Q: What does r2SCAN give for Si2Se3O (space group C2)?
A: The atomic volume is 23.8 Å³/atom.

Task: estimate the r²SCAN+U result for ClCuK4O15V5 (space group P4).
Answer: atomic volume 16.5 Å³/atom
In experiments on it, the volume is 16.40 Å³/atom (diffraction).

Task: estimate the r2SCAN result for Bi2LaY (space group C2/m).
Answer: atomic volume 34.2 Å³/atom

Q: What does r2SCAN give for BaF6Os (space group R-3)?
A: The atomic volume is 14.3 Å³/atom.

Task: estimate the MS2 result for Al2AsSb (space group P-4m2) (-0.5% uniaxial strain along [110]).
Answer: atomic volume 26.0 Å³/atom

Q: What does r²SCAN+rVV10 give for MgTe (space group F-43m)?
A: The atomic volume is 33.4 Å³/atom.
Experimentally, MgTe (P63mc) has a volume of 33.00 Å³/atom (diffraction).

Task: estimate the r2SCAN result for AsMg2P3Sn2 (space group C2).
Answer: atomic volume 25.6 Å³/atom

Q: What does r²SCAN+U give for CoF6Sr2 (space group P2_1/c)?
A: The atomic volume is 14.7 Å³/atom.

Task: estimate the r²SCANh result for HfO16Ti7 (space group Immm).
Answer: atomic volume 10.6 Å³/atom

Task: estimate the PBEsol result for LaNbSe4 (space group P2/c).
Answer: atomic volume 25.8 Å³/atom

Q: What does r²SCAN+rVV10 give for Rb2Na2TeS (space group P4mm)?
A: The atomic volume is 31.8 Å³/atom.

Q: What does LDA give for InAl2As3 (space group Imm2)?
A: The atomic volume is 24.1 Å³/atom.

Q: What does r²SCAN+U give for AlMoO7V (space group Pnma)?
A: The atomic volume is 14.0 Å³/atom.
Experiment gives AlMoO7V (Pnma) a volume of 13.99 Å³/atom (293 K, diffraction).

Task: estimate the HSE06+D3(BJ) result for C3H3IO2 (space group Cmce) (at 1 GPa).
Answer: atomic volume 12.4 Å³/atom
Experimentally, C3H3IO2 (Cmce) at ambient pressure has a volume of 13.97 Å³/atom (213 K, diffraction).

Q: What does SCAN+rVV10 give for CoIr3 (space group Pm-3m) (+2.4% biaxial strain in the (001) plane)?
A: The atomic volume is 13.1 Å³/atom.

Q: What does r²SCANh give for AgCuGeS2Te (space group Cm) (-1.5% biaxial strain in the (010) plane)?
A: The atomic volume is 22.5 Å³/atom.

Task: estimate the r²SCAN+SOC result for BaZn (space group Cmcm).
Answer: atomic volume 34.8 Å³/atom

Task: estimate the r²SCAN+U result for KNiO4Pa (space group Imma).
Answer: atomic volume 15.2 Å³/atom

Q: What does r2SCAN give for FeCoAs4 (space group P2/m)?
A: The atomic volume is 15.3 Å³/atom.

Task: estimate the r2SCAN result for PtSi3Sr2 (space group P6/mmm).
Answer: atomic volume 23.0 Å³/atom

Task: estimate the r2SCAN result for Ge2HfN5Sc (space group C2/m).
Answer: atomic volume 14.0 Å³/atom

Q: What does r²SCAN+U give for Cs2F6TlV (space group R-3m)?
A: The atomic volume is 19.7 Å³/atom.
As measured, Cs2F6TlV (Fm-3m) has a volume of 19.68 Å³/atom (diffraction).

Task: estimate the PBEsol result for AlF6Li2 (space group P-3m1).
Answer: atomic volume 17.6 Å³/atom

Task: estimate the r²SCAN-L result for As2Mo (space group Cmc2_1) (-1% biaxial strain in the (001) plane).
Answer: atomic volume 17.1 Å³/atom
In experiments on unstrained As2Mo (C2), the volume is 16.77 Å³/atom (diffraction).

Q: What does rev-vdW-DF2 give for 1T-HfSe2 (space group P-3m1) (-1% uniaxial strain along [0001])?
A: The atomic volume is 24.6 Å³/atom.

Q: What does r²SCAN+rVV10 give for Ga3RbTe4 (space group Cm)?
A: The atomic volume is 34.1 Å³/atom.

Task: estimate the HSE06 result for V4WZr (space group F-43m) (at 6 GPa).
Answer: atomic volume 14.6 Å³/atom

Q: What does r²SCAN+rVV10 give for C8H6Cl2CuN2 (space group C2/m)?
A: The atomic volume is 10.7 Å³/atom.
As measured, C8H6Cl2CuN2 (C2/m) has a volume of 11.11 Å³/atom (113 K, diffraction).

Task: estimate the r2SCAN result for O2PtZn (space group R-3m).
Answer: atomic volume 11.4 Å³/atom

Task: estimate the r²SCAN+rVV10 result for CaH12O12P6Sn (space group R-3).
Answer: atomic volume 11.9 Å³/atom
Experiment gives CaH12O12P6Sn (R-3) a volume of 12.52 Å³/atom (100 K, diffraction).

Task: estimate the r2SCAN result for MnAg2Au8 (space group C2/m).
Answer: atomic volume 17.3 Å³/atom

Q: What does PBEsol give for AlN3Y2 (space group P-3m1)?
A: The atomic volume is 12.3 Å³/atom.